When NaBrO3 in P213 is calculated with r2SCANh, the Debye temperature is 321 K. When it is measured, the Debye temperature is 247 K.
When sphalerite ZnTe is calculated with HSE06+D3, the Debye temperature is 228 K. In the lab, it shows a Debye temperature of 225 K (cubic, single crystal).
We ran HSE06 on cubic Ni2NbSn in Fm-3m, No. 225 and found that its Debye temperature is 342 K. In experiments on it, the Debye temperature is 206 K (calorimetric, low-temperature specific heat).
We ran HSE06 on B2 TmCd and found that its Debye temperature is 216 K.
When chalcopyrite CuGaSe2 is calculated with r2SCAN0, the Debye temperature is 290 K. In the lab, it shows a Debye temperature of 275 K (chalcopyrite).
We ran r2SCAN0 on monoclinic CoPS3 in C2/m, No. 12 and found that its Debye temperature is 291 K.
When rhombohedral Sb in R-3m is calculated with r2SCAN0, the Debye temperature is 204 K. Experiment gives Sb (R-3m) a Debye temperature of 200 K (0 to 300 K, approximate value).